CsTl2BS3 (P21/m) / r2SCAN+rVV10 / V/N 27.5 A^3/atom
PdAu6Ga (I4/mmm) / PET-OMat-S (machine-learned potential) / V/N 17.4 A^3/atom
Ag2GeF8 (No. 12) / r2SCAN+rVV10 / V/N 12.8 A^3/atom
barium titanium antimonide (BaTiSb2) (No. 63) / DFT-r2SCAN / V/N 31.9 A^3/atom
rubidium sodium gold arsenide (RbNaAuAs) (No. 11) / r2SCAN+rVV10 / V/N 27.1 A^3/atom
Ag-Cu-In compound Ag2CuIn4 (No. 12) / DFT-PBEsol / V/N 20.6 A^3/atom
inverse Heusler Mn2CoGe (No. 216), -2.25% biaxial strain parallel to (001) / DFT-r2SCAN (remark: doubtful: the run may have ended in a false, metastable or unconverged electronic or spin state) / V/N 13.1 A^3/atom
cubic tantalum(IV) carbide / AM05 / V/N 10.9 A^3/atom; vs measured: volume = 11.04 Å³/atom (diffraction)
thallium gold cadmium sulfide (TlAuCdS2) (No. 13) / PET-MAD-S 1.6 (machine-learned potential) / V/N 25.9 A^3/atom
BaSnSe2F (No. 129) / r2SCAN+rVV10 / V/N 25.1 A^3/atom
lithium manganese tin oxide (Li4Mn3Sn5O16) (No. 8) / r2SCAN+U / V/N 11.4 A^3/atom
titanium gallium silicide (TiGaSi) (No. 63), under 12 GPa pressure / DFT-r2SCAN / V/N 13.8 A^3/atom
ScZrCoRh (F-43m) / DFT-r2SCAN / V/N 16.8 A^3/atom
Fe-Co-Al compound FeCo2Al8 (No. 71) / DFT-r2SCAN / V/N 13.6 A^3/atom
lead bismuth sulfide (Pb4Bi2S7) (No. 166) / r2SCAN+rVV10 / V/N 26.1 A^3/atom
Sc7Ni2Te2 (Imm2) / DFT-r2SCAN / V/N 21.5 A^3/atom